1. tetragonal Zn5YCa4 (P4/mmm): DFT (r2SCAN) energy of formation -0.3 eV/atom
2. orthorhombic Li2FrAt3 (Cmcm): r2SCAN+rVV10 energy of formation -1.3 eV/atom
3. tetragonal PdTiHf (P4/nmm): optB88-vdW (remark: doubtful: it includes the strain energy of another functional's geometry) energy of formation -0.5 eV/atom
4. CaSnSeO6 (P312): PBEsol+D3 energy of formation -1.5 eV/atom
5. monoclinic Li3H3P2 (Pm): RPA@r2SCAN energy of formation -0.4 eV/atom
6. PtIn2 (Fm-3m): DFT-PBEsol energy of formation -0.5 eV/atom
7. Mo3PN4 (R3m): r2SCAN+rVV10 energy of formation -0.6 eV/atom
8. orthorhombic InCdBr3 (Pnma): r2SCAN+rVV10 energy of formation -0.9 eV/atom
9. cubic OsVTa2 (Fm-3m): DFT (r2SCAN) energy of formation -0.4 eV/atom
10. orthorhombic Eu2CsF8 (Cmmm): DFT (r2SCAN) energy of formation -3.5 eV/atom
11. rhombohedral Ge3N4 (R-3m): DFT (r2SCAN) energy of formation -0.1 eV/atom; vs experiment: Ge3N4 (phase not stated): formation enthalpy -68.2 kJ/mol, or -0.101 eV/atom (298 K)
12. tetragonal AuPd6V (P4/mmm): DFT (r2SCAN) energy of formation -0.2 eV/atom
13. rhombohedral TiGaSc2O6 (R-3): r2SCAN+U energy of formation -3.3 eV/atom
14. Zr5Zn2C3 (R-3m): PET-OMAD-S (machine-learned potential) energy of formation -0.7 eV/atom
15. cubic GaZnYMg (F-43m): PET-MAD-S 1.6 (machine-learned potential) energy of formation -0.4 eV/atom
16. orthorhombic HfCuCsSe2S (Cmcm): DFT (r2SCAN) energy of formation -1.4 eV/atom
17. tetragonal AlPtRhNi (I-4m2): DFT (r2SCAN) energy of formation -0.6 eV/atom
18. defect chalcopyrite ZnGa2Se4 (I-4): DFT (r2SCAN) energy of formation -0.8 eV/atom
19. orthorhombic SbPO4 (Cmcm): DFT (LDA) energy of formation -2.2 eV/atom
20. hexagonal Cd3AcP3 (P63/mmc): r2SCAN+rVV10 energy of formation -0.6 eV/atom
21. orthorhombic Al5NiPdSr (Imm2): DFT-PBEsol energy of formation -0.6 eV/atom
22. monoclinic AgLaSe2 (P21/c): r2SCAN+rVV10 energy of formation -1.5 eV/atom
23. cubic NdB6 (Pm-3m): DFT-PBEsol energy of formation -0.5 eV/atom; vs experiment: formation enthalpy -327 kJ/mol, or -0.484 eV per atom (at 298 K)
24. orthorhombic Sn3AlAg2Ge3 (Imma): DFT (r2SCAN) energy of formation 0.2 eV/atom
25. triclinic C22H15Cl2O6P (P1): PBEsol+D3(BJ) (remark: doubtful: it includes the strain energy of another functional's geometry) energy of formation -0.2 eV/atom
26. hexagonal Ba5P3 (P63/mcm): DFT (r2SCAN) energy of formation -1.1 eV/atom
27. TaMo10 (C2/m): DFT (r2SCAN) energy of formation 0.0 eV/atom
28. CaN2Cl2 (C2/m): r2SCAN+D3(BJ) energy of formation -1.7 eV/atom
29. triclinic Nb2TiO4 (P1): r2SCAN+U energy of formation -2.7 eV/atom
30. trigonal Rh2MnLi2O5 (P3m1): r2SCAN+U energy of formation -1.6 eV/atom
31. InGaB5Sb7 (R3m): DFT (r2SCAN) energy of formation 0.3 eV/atom
32. monoclinic VZnAgS2O2 (C2): DFT-PBEsol energy of formation -1.1 eV/atom